First-principles data

1. HfCuRbSe2S (#63): r²SCAN energy above the convex hull 0.0 meV per atom, crystal binding energy relative to isolated atoms 4.53 eV per atom, mass density 5.97 g/cm^3, ΔE_f with SOC -1.361 eV per atom
2. Ba2PtCu6Ga (R-3m): r²SCAN volume-normalized absorption cross section of a small nanosphere in water (400–700 nm) 24 μm²/μm³, volume-normalized absorption cross section of a small nanosphere in water (700–1350 nm) 5.7 μm²/μm³
3. Mn4PbS8 (#166): r²SCAN NN Mn–S separation 2.37 Å, NN Pb–S separation 2.91 Å
4. FeGeAsO (#129): r2SCAN+rVV10 electron occupation of the 3d subshell per iron atom 6.2, band center ε_3d − E_F of occupied Fe states -4.06 eV, electron occupation of the 4s subshell per germanium atom 1.6, band center ε_4s − E_F of occupied Ge states -8.70 eV, electron occupation of the 4p subshell per germanium atom 1.8, band center ε_4p − E_F of occupied Ge states -4.28 eV
5. Ti2CO (#141): r²SCAN electric field gradient V_zz at Ti -7.60 ×10²¹ V/m², asymmetry parameter η of the Ti EFG tensor 0.84, modulus of the titanium nuclear quadrupole coupling e²Qq/h 45.4 MHz, Ti NQR frequency ν_NQR (highest line) 9.00 MHz, electric field gradient V_zz at C -0.93 ×10²¹ V/m², asymmetry parameter η of the C EFG tensor 0.00
6. YAu2 (I4/mmm): PET-OMATPES (a learned potential that was trained on r2SCAN), at its own relaxed structure and not DFT's ΔE_f -0.93 eV per atom [experiment: formation enthalpy -253.8 kJ/mol (high-temperature direct synthesis calorimetry)]
7. Zr4InAsN2 (P-6m2): r²SCAN single-crystal elastic constant C11 259 GPa, single-crystal elastic constant C12 86.9 GPa, single-crystal elastic constant C13 103 GPa, single-crystal elastic constant C33 275 GPa, single-crystal elastic constant C44 108 GPa
8. In2IrY6 (#38): r²SCAN electron occupation of the 4d subshell per yttrium atom 2.0, band center ε_4d − E_F of occupied Y states -1.51 eV, electron occupation of the 5d subshell per iridium atom 8.1, band center ε_5d − E_F of occupied Ir states -2.67 eV, electron occupation of the 5s subshell per indium atom 1.2, band center ε_5s − E_F of occupied In states -5.51 eV